Experiment gives V2AlC (P63/mmc) a Sommerfeld coefficient of 9.08 mJ/(mol K²) (MAX phase, low-temperature heat capacity).
Task: estimate the r2SCAN with the coupling to phonons result for V2AlC MAX phase.
Answer: r2SCAN Sommerfeld coefficient 8.64 mJ/(mol K²)

When PtGe (Pnma) is measured, the Sommerfeld coefficient is 1.39 mJ/(mol K²) (below 6 K, from the heat capacity, on a polycrystal).
Task: estimate the r2SCAN with the coupling to phonons result for MnP-type PtGe.
Answer: r2SCAN Sommerfeld coefficient 1.51 mJ/(mol K²)

When LaIn3 (Pm-3m) is measured, the Sommerfeld coefficient is 6.28 mJ/(mol K²).
Q: What does r2SCAN with the coupling to phonons give for LaIn3 (Pm-3m)?
A: The r2SCAN Sommerfeld coefficient is 8.66 mJ/(mol K²).

In experiments on Ni2TiAl (Fm-3m), the Sommerfeld coefficient is 13.368 mJ/(mol K²) (Heusler).
Q: What does r2SCAN with the coupling to phonons give for L21-Ni2TiAl?
A: The r2SCAN Sommerfeld coefficient is 12.45 mJ/(mol K²).

When SnAs (Fm-3m) is measured, the Sommerfeld coefficient is 2.18 mJ/(mol K²).
Task: estimate the r2SCAN with the coupling to phonons result for rock salt SnAs (Fm-3m, #225).
Answer: r2SCAN Sommerfeld coefficient 2.25 mJ/(mol K²)

In the lab, Mo2BC (Cmcm) shows a Sommerfeld coefficient of 8.48 mJ/(mol K²) (complex orthorhombic, nominal composition).
Q: What does r2SCAN with the coupling to phonons give for Mo2BC (Cmcm, #63)?
A: The r2SCAN Sommerfeld coefficient is 6.65 mJ/(mol K²).

Experiment gives Nb2AlC (P63/mmc) a Sommerfeld coefficient of 6 mJ/(mol K²) (MAX phase, low-temperature heat capacity).
Task: estimate the r2SCAN with the coupling to phonons result for Nb2AlC MAX phase (P63/mmc, #194).
Answer: r2SCAN Sommerfeld coefficient 4.94 mJ/(mol K²)

As measured, SrBi3 (Pm-3m) has a Sommerfeld coefficient of 10.24 mJ/(mol K²) (from the heat capacity, on a single crystal).
Task: estimate the r2SCAN with the coupling to phonons result for SrBi3 (Pm-3m, #221).
Answer: r2SCAN Sommerfeld coefficient 9.82 mJ/(mol K²)

As measured, LaIrSi3 (I4mm) has a Sommerfeld coefficient of 4.5 mJ/(mol K²).
Task: estimate the r2SCAN with the coupling to phonons result for LaIrSi3 (I4mm, #107).
Answer: r2SCAN Sommerfeld coefficient 5.18 mJ/(mol K²)

Experiment gives Nb2C (orthorhombic) a Sommerfeld coefficient of 0.84 mJ/(mol K²) (low-temperature specific heat).
Task: estimate the r2SCAN with the coupling to phonons result for Nb2C (P-3m1, #164).
Answer: r2SCAN Sommerfeld coefficient 2.06 mJ/(mol K²)

Experiment gives Ni2HfAl (Fm-3m) a Sommerfeld coefficient of 10.848 mJ/(mol K²) (Heusler).
Task: estimate the r2SCAN with the coupling to phonons result for Heusler Ni2HfAl (Fm-3m).
Answer: r2SCAN Sommerfeld coefficient 10.46 mJ/(mol K²)

As measured, Nb2CAs (P63/mmc) has a Sommerfeld coefficient of 4.72 mJ/(mol K²) (MAX phase, low-temperature heat capacity).
Task: estimate the r2SCAN with the coupling to phonons result for Nb2CAs MAX phase.
Answer: r2SCAN Sommerfeld coefficient 4.49 mJ/(mol K²)